Computed values

| Crystal | Symmetry | System | Method | Calculated smallest direct gap [eV] | measured |
|---|---|---|---|---|---|
| PbSnSe2 | P21/m | - | GW (G0W0@HSE06) | 1.073 | - |
| Al1 Se1 Te3 Tl1 Zn1 | P1, #1 | - | HSE06 | 1.265 | - |
| ordered CdSe0.2Te0.8 | Imm2, #44 | - | HSE06 | 1.388 | CdSe0.2Te0.8 (alloy, F-43m): band gap 1.43 eV (photoluminescence) |
| Ag1 P1 Sr1 | P6_3/mmc, #194 | (11-20) surface, 4.4 Å film | HISS | 1.206 | - |
| N2 O1 S3 | Cc, #9 | - | r2SCAN+rVV10 | 2.437 | - |
| Br1 La1 O2 Pb1 | I4mm, #107 | +1% biaxial strain in the (001) plane | r2SCANh | 4.199 | - |
| 2H-molybdenum ditelluride | - | +2% uniaxial strain along [0001] | DD-r2SCANH | 1.404 | MoTe2 (P63/mmc): smallest direct gap 1.06 eV (roughly, as the A exciton's energy, at an unstated temperature, by spectroscopic ellipsometry, on exfoliated multilayer flakes) |
| C17H10FN3O2 | P-1 | at 1.5 GPa | LDA | 2.116 | - |